Calculated properties

Formula; Space group; Case; Method; Result; experiment
antiperovskite InLu3N; Pm-3m; -; r2SCAN; "shear modulus 80 GPa; Young's modulus 190 GPa"; -
tetragonal SnBeAg2Te4; I-42m; -; r2SCAN+rVV10; "states at the Fermi level per eV per atom of its element (Ag 4d) 0.024; states at the Fermi level per eV per atom of its element (Sn 5s) 0.037; states at the Fermi level per eV per atom of its element (Sn 5p) 0.003; states at the Fermi level per eV per atom of its element (Te 5s) 0.003; states at the Fermi level per eV per atom of its element (Te 5p) 0.081"; -
SmPd2Ga2; I4/mmm; -; r2SCAN; resistivity times mean free path along worst axis 11.9 ×10⁻¹⁶ Ω m²; -
Sr6GaN5; P63/mcm; -; HSE06; "electronic permittivity 4.92; refractive index 2.22; birefringence 0.112; reflectance below the gap 0.143; electronic polarisability 33.8 Å³ per formula unit"; -
monoclinic Ti3O3N2; Cm; conduction electrons; HSE06 with spin–orbit coupling; "Seebeck coefficient at 900 K (doping 1e+18 per cm³) -693 μV/K; Seebeck coefficient at 900 K (doping 1e+19 per cm³) -495 μV/K; Seebeck coefficient at 900 K (doping 1e+20 per cm³) -298 μV/K; Seebeck coefficient at 900 K (doping 1e+21 per cm³) -109 μV/K"; -
HfNi4Al8; I4/mmm; -; r2SCAN; resistivity times mean free path along worst axis 15.3 ×10⁻¹⁶ Ω m²; -
rhombohedral Zr5S8; R-3m; -; r2SCAN; "mean Bader basin volume (Zr) 13.0 Å³; mean Bader basin volume (S) 26.3 Å³"; -
xenotime thulium orthophosphate; -; -; revPBE; "elastic constant C33 351 GPa; elastic constant C44 72.6 GPa; elastic constant C66 22.3 GPa"; C44 = 67 GPa (zircon, earlier measurement), C66 = 16 GPa (zircon, earlier measurement)